Compound, Symmetry, Case, Functional, Average volume per atom [Å³/atom], experimental value
BiMgRb, "P4/nmm, No. 129", under biaxial strain of -0.75% in the (110) plane, r²SCAN, 35.6, -
Mg2TiO4 (dimagnesium titanate), "Imma, No. 74", -, GAM, 11.1, -
K2VTe3O12, R-3m, -, r²SCAN, 14.0, -
Pb5SnTe6, C2/m, +1.5% biaxial strain in the (100) plane, r²SCAN, 35.0, -
Pt2IrMo3, "P4/mmm, No. 123", -, PET-OMat-S (machine-learned potential), 15.2, -
Ga2InBa2Sb4, "C2/m, No. 12", -, r²SCAN+rVV10, 30.6, -
Ta3SiO6, "R-3, No. 148", -, r²SCANh, 12.2, -
AlB2-type manganese diboride, "P6/mmm, No. 191", -, HSE06, 8.3, volume = 7.92 Å³/atom (diffraction)
BiLiNa3Cs2As, "Pm, No. 6", -, PBEsol+D3, 33.2, -
Fe3BO6, Pnma, -, r²SCAN+U, 9.6, volume = 9.57 Å³/atom (diffraction)
Ti2MoB6, P6/mmm, -, LDA, 8.3, -
CoHf2, "I4/mcm, No. 140", -, HSE12+SOC, 17.9, -
Cu3AgRu2, "Amm2, No. 38", -, HSE06, 13.6, -
In2Cu4TiHf, "P4/mmm, No. 123", -, SCAN, 15.1, -
Cu2ZnSnS4, Ama2, -, PBEsol, 19.5, "Cu2ZnSnS4 (I-4): volume = 20.02 Å³/atom (293 K, diffraction)"
Zn2Au2Ca3As4, "P-3m1, No. 164", -, r²SCAN, 22.0, -
Pt6Si5, "P21/m, No. 11", -, r²SCAN, 15.3, -
YAlB4, P6/mmm, -, r²SCAN, 10.1, -
Sn7C, "P-43m, No. 215", -, vdW-DF-cx, 29.7, -
C7H8N2O2, "P-1, No. 2", -, LDA, 8.5, "volume = 10.10 Å³/atom (223 K, diffraction)"
Mo2LuCsO8, "P-3m1, No. 164", -, r²SCAN, 20.9, -
ZnRh2Y5, "I4/mcm, No. 140", -, r²SCAN, 24.5, -
Pt3Nb, "I4/mmm, No. 139", -, PBEsol, 15.4, Pt3Nb (P21/m): volume = 15.35 Å³/atom (diffraction)
Al3In4P2As5, "R3m, No. 160", -, PET-MAD-S 1.6 (machine-learned potential), 25.2, -